First-principles data

At the rVV10 level, an atomically thin sheet of monoclinic Zr4S5SeTe2 [Pm] (2 layers) shows a density of states within about 0.2 eV of the Fermi level of 0.155 states/eV per atom.
At the DFT-LDA level, AgZnIn2 [R-3m] (remark: doubtful) shows a mean Fermi velocity of 9.627 10⁵ m/s.
At the HSE06 hybrid DFT level, a Sb_Cr center in cubic Laves phase NbCr2 (1 in 16) shows a density of states within about 0.4 eV of the Fermi level of 0.607 states/eV per atom.
At the HSE06 hybrid DFT level, lanthanum zirconate pyrochlore (+1% biaxial strain in the (001) plane) shows a theoretical smallest direct gap of 5.589 eV, a hole mass (harmonic mean over directions) of 0.809 m_e, an energy relative to the unstrained cell of 2.731 meV/atom and a mean in-plane stress, positive in tension of 3.038 GPa.
According to DFT (PBEsol), the (150) surface of NbMoB [Cmcm] has a work function of 4.58 eV.
At the r2SCAN meta-GGA level, tetragonal Ta2Ru5B2As [P4/mbm] shows a volume of 12.7 Å³ per atom.
According to r2SCAN meta-GGA, hexagonal terbium hydroxide has a bulk modulus of 84 GPa.
At the r2SCAN meta-GGA level, triclinic CdC7H2O6·3H2O [P1] (remark: signs depend on the cell's orientation) shows an ions' part of the Pockels coefficient (r33) of -0.23 pm/V, an ions' part of the Pockels coefficient (r22) of 0.64 pm/V, an ions' part of the Pockels coefficient (r13) of 1.25 pm/V, an ions' part of the Pockels coefficient (r53) of -0.74 pm/V, an ions' part of the Pockels coefficient (r32) of 0.72 pm/V and an ions' part of the Pockels coefficient (r23) of 0.64 pm/V.
When CaSi (Cmcm) is measured, the density is 2.386 g/cm³ (X-ray). At the r2SCAN meta-GGA level, CrB-type calcium monosilicide shows a density of 2.39 g/cm³, an energy above competing phases of -63 meV/atom, a cohesive energy of 3.99 eV/atom and a states at Fermi level of 0.37 per eV per atom.
At the PET-OMat-S (machine-learned potential) level, a Se_Pb⁰ center in hexagonal MgPbSSe [P-6m2] (32-atom cell, from the pure elements) (remark: doubtful: it includes the strain energy of another functional's geometry) shows a formation energy of 2.04 eV.
At the DFT (PBEsol) level, Sr4P3N [Cm] (remark: doubtful: the cell and its end members may not have kept one structure) shows an energy of mixing from SrN and SrP in the C2/m structure of 23.29 meV/atom.
According to r²SCAN+U, rhombohedral GaAlCr2O6 [R3] has a mean on site force constant (Ga) of 278 N/m, a mean on site force constant (Al) of 293 N/m, a mean on site force constant (Cr) of 396 N/m and a mean on site force constant (O) of 262 N/m.
At the r2SCAN meta-GGA level, tetragonal WMo3 [P4/mmm] shows a nearest neighbours (Mo–Mo) of 2.73 Å and a nearest neighbours (W–Mo) of 2.73 Å.
At the r²SCAN+rVV10 with HSE06 band edges level, a Se_Br center in rhombohedral Mg2BrCl3 [R-3m] (in the growth that favours it most) (remark: further charges may be stable) shows a formation energy with Fermi level at valence band top (charge +3) of -0.41 eV, a formation energy with Fermi level at valence band top (charge +2) of 0.02 eV, a formation energy with Fermi level at valence band top (charge +1) of 0.31 eV, a formation energy with Fermi level at valence band top (charge 0) of 1.61 eV and a formation energy with Fermi level at valence band top (charge -1) of 4.24 eV.
At the HSE06 hybrid DFT level, KCaAlTe3 [Cmcm] shows a theoretical least direct gap of 1.98 eV, a theoretical band gap with spin-orbit coupling of 1.82 eV and a theoretical least direct gap with spin-orbit coupling of 1.82 eV.
At the HSE06 with spin–orbit coupling level, electrons in the conduction band of tetragonal Ca5Ge3 [I4/mcm] shows a highest power factor over relaxation time (300 K) of 2.0 ×10¹⁰ W/(m K² s), a highest power factor over relaxation time (600 K) of 7.2 ×10¹⁰ W/(m K² s) and a highest power factor over relaxation time (900 K) of 14 ×10¹⁰ W/(m K² s).
According to r2SCAN meta-GGA, La5Pb3Sb [P63/mcm] has a mean Bader basin volume (La) of 26.8 Å³, a mean Bader basin volume (Pb) of 46.4 Å³ and a mean Bader basin volume (Sb) of 35.6 Å³.
At the r²SCAN+U+rVV10 level, Fr2LiCrCl6 [P-3m1] shows a sizes of spin moments (with spin-orbit coupling, Cr) of 2.74 μB.
Experiment gives BiNbO4 (Pnna) a volume of 13.83 Å³/atom (diffraction). At the r²SCANh level, alpha-bismuth niobate shows a volume of 13.9 Å³ per atom.
At the r2SCAN meta-GGA level, cubic TaNb [Fd-3m] shows a lowest optical phonon at the zone centre (negative if imaginary) of 139.6 cm⁻¹.
At the r²SCAN-L level, trigonal BaOsPtO6 [P-31c] shows a spin polarisation near the Fermi level of 90.75 % and a largest spin moment on one atom of 1.328 μB.
According to an optimally tuned hybrid with spin-orbit coupling, orthorhombic RbMgAlF6 [Imma] has a theoretical band gap of 12.73 eV.
According to r2SCAN meta-GGA, Ca2CoAu3 [C2/m] has a density of states within about 0.4 eV of the Fermi level of 0.498 states/eV per atom, a shear modulus (Hill average) of 31.03 GPa, a Young's modulus (Hill average) of 82.89 GPa, a highest zone-centre vibration of the computed cell of 218.9 cm⁻¹, a largest spin moment on one atom of 1.950 μB and a Poisson's ratio (Hill average) of 0.336.
According to r2SCAN meta-GGA, NaCl-type gallium nitride has a binding energy of a hydrogen-like donor of 1.4 meV, an orbital radius of a hydrogen-like donor of 95.5 Å and a static permittivity that screens a point charge of 52.5.